First-principles data

palmierite-type Ba3Nb2O8 (R-3m) (P = 4.5 GPa) was studied in DFT-r2SCAN, where its mean atomic volume equals 16.5 Å³/atom. Experiment gives Ba3Nb2O8 (R-3m) at ambient pressure a volume of 17.29 Å³/atom (diffraction).
Sc3Zn2Ge (P-3m1) was studied in AM05, where its mean atomic volume equals 17.9 Å³/atom.
In5N4P (R3m) (P = 20 GPa) was studied in WC, where its mean atomic volume equals 15.3 Å³/atom.
Within DFT-r2SCAN, CoSn4 (Ccce) is found to have a mean atomic volume of 22.6 Å³/atom.
Within DFT-r2SCAN, PdPtNi2GeSi (P4mm) is found to have a mean atomic volume of 13.1 Å³/atom.
Ir2CuZn (P4mm) (uniaxial [100] strain of +1.5%) was studied in vdW-DF2, where its mean atomic volume equals 15.2 Å³/atom.
MgPd5Au6 (Immm) was studied in DFT-r2SCAN, where its mean atomic volume equals 16.3 Å³/atom.
AgTi4Se8 (F-43m) was studied in DFT-r2SCAN, where its mean atomic volume equals 23.1 Å³/atom.